Simulation summary

| compound | space group | case | theory | remark | result | measured |
|---|---|---|---|---|---|---|
| scheelite-type BiLiF4 | - | (001) surface, d_slab = 11.2 Å | optPBE-vdW | - | surface electron affinity 3.4 eV | - |
| ScHfZr3 | Cm | +2.4% biaxial strain in the (001) plane | DFT-HSE06 | - | lowest zone-center optical phonon frequency (negative if imaginary) 60.95 cm-1 | - |
| WInO4 | Cmmm | +1% biaxial strain in the (001) plane | PET-MAD-S 1.6 (machine-learned potential) | - | lowest zone-center optical phonon frequency (negative if imaginary) 117.3 cm-1 | - |
| Be5Te3Se2 | I-4m2 | Te vacancy, site 4f at 0 0.5 0.64, in the growth that favours it most | r2SCAN with HSE06 band edges | - | formation energy for E_F in the middle of the band gap 3.50 eV | - |
| Sc6GeC2S3 | C2/m | - | DFT-r2SCAN | - | interband imaginary permittivity ε″ at 3 eV 9.5; interband imaginary permittivity ε″ at 5 eV 7.3 | - |
| intermetallic NiCu | P6_3/mmc | neutral Cu vacancy, Cu-rich | DFT-r2SCAN | - | formation energy without structural relaxation 1.41 eV; change in total magnetic moment 0.0 μ_B | - |
| calcium magnesium platinum silicide CaMgPt2Si2 | P-3m1 | - | DFT-r2SCAN | - | free-carrier plasma frequency 6.00 eV; Fermi-surface rms average of v_F 8.45 ×10⁵ m/s; λ × ρ_0 12.5 ×10⁻¹⁶ Ω m²; smallest intraband plasma frequency 2.73 eV; maximum plasma energy ħω_p 7.09 eV; product of resistivity and electron mean free path along the most favourable axis 9.22 ×10⁻¹⁶ Ω m² | - |
| copper niobium oxide CuNbO3 | C2/m | - | vdW-DF-cx | - | net magnetic moment μ 0.0 μ_B/atom | - |
| SiGe(110) [F-43m] on a Si3Ge(112) [P-4m2] [diamond structure (110)] substrate | - | - | r2SCAN+rVV10 | - | ideal work of separation 3.32 J/m^2; minimum interfacial distance 2.35 angstrom; potential step due to the interface dipole 0.137 eV | - |
| HfTaNb | I4mm | - | DFT-HSE06 | - | lowest zone-center optical phonon frequency (negative if imaginary) 104.9 cm-1 | - |
| calcium ferrite-type Al2MgO4 | - | - | DFT-r2SCAN | without LO-TO splitting | ω_max(Γ) 862 cm-1 | Al2MgO4 (cubic spinel, Fd-3m): highest zone-centre phonon = 768 cm⁻¹ (single crystal, confocal Raman) |
| C12H16CaK2N12O16 | C2/m | - | r2SCAN+rVV10 shifted to the HSE06 gap | - | static index of refraction (electronic only) 1.66; high-frequency relative permittivity 2.76; RI at 589 nm 1.68; birefringence in the long-wavelength limit 0.329; optical anisotropy Δn (589 nm) 0.352; Abbe no. 43 | - |
| SnZnCu2Te2Se2 | C2 | - | HSE06+SOC | - | Seebeck coefficient at zero doping and T = 300 K -516 μV K⁻¹; Seebeck coefficient at zero doping and T = 600 K -260 μV K⁻¹; Seebeck coefficient at zero doping and T = 900 K -168 μV K⁻¹ | - |
| intermetallic Ca2Pt9Al16 | Immm | - | DFT-r2SCAN | - | absorption cross section per unit volume of a small sphere in water from 400 to 700 nm 21 μm²/μm³; absorption cross section per unit volume of a small sphere in water from 700 to 1350 nm 4.8 μm²/μm³ | - |
| SbOF3 | P-1 | valence-band holes | HSE06+SOC | The holes are so heavy that they may hop rather than move in bands, which the calculation assumes | maximum S²σ/τ at room temperature 5.1 ×10¹⁰ W/(m K² s); maximum S²σ/τ at 600 K 5.7 ×10¹⁰ W/(m K² s); maximum S²σ/τ at 900 K 5.4 ×10¹⁰ W/(m K² s) | - |
| magnesium gallium chromium sulfide MgGaCrS4 | Imma | - | r2SCAN shifted to the HSE06 gap | - | static index of refraction (electronic only) 2.56; high-frequency relative permittivity 6.57; RI at 589 nm 2.76; birefringence in the long-wavelength limit 0.052; optical anisotropy Δn (589 nm) 0.069; photon energy hν at the 1 per micron onset of direct absorption 2.83 eV | - |
| CaCu5-type Cu5La | - | - | DFT-r2SCAN | - | plasma energy ħω_p along a 4.1 eV; plasma energy along the c axis 6.7 eV | - |
| GdTc4Ge2 | Cmmm | - | DFT-r2SCAN | - | principal EFG component V_zz at the Gd site -8.45 ×10²¹ V/m²; EFG asymmetry (Gd) 0.15; unsigned quadrupole coupling constant (QCC) of Gd 260 MHz; maximum gadolinium nuclear quadrupole resonance (NQR) frequency 130 MHz; principal EFG component V_zz at the Ge site 5.13 ×10²¹ V/m²; EFG asymmetry (Ge) 0.00 | - |
| KH(110) [Fm-3m] grown on CsPbBr3(010) [Pnma], fit 2 | - | - | r2SCAN+rVV10 with HSE06 band edges | - | VBO (KH relative to CsPbBr3) -1.93 eV; CBO (KH relative to CsPbBr3) 0.909 eV | - |
| intermetallic Hf4RhPd | Cmmm | - | BEEF-vdW | - | N(E) within ~0.2 eV of E_F 0.635 states/eV per atom | - |
| Mg2Ca2As2O | I4/mmm | - | r2SCAN+SOC | - | intrinsic a-axis thermopower at 900 K -389 μV K⁻¹; intrinsic S_cc(900 K) -149 μV K⁻¹ | - |
| ordered ScPd2Ga0.5Al0.5 | P4/mmm | - | DFT-r2SCAN | - | bulk modulus B_0 142 GPa | - |
| CdAg2SiTe3S | Cm | - | r2SCAN+rVV10 | - | principal EFG component V_zz at the Ag site -4.71 ×10²¹ V/m²; EFG asymmetry (Ag) 0.42; principal EFG component V_zz at the Cd site 7.53 ×10²¹ V/m²; EFG asymmetry (Cd) 0.28; principal EFG component V_zz at the Si site -0.65 ×10²¹ V/m²; EFG asymmetry (Si) 0.50 | - |
| barium zirconium selenide BaZrSe3 | Pm-3m | - | r2SCAN+SOC | - | linear spin-splitting coefficient of the conduction band 0.00 eV Å | - |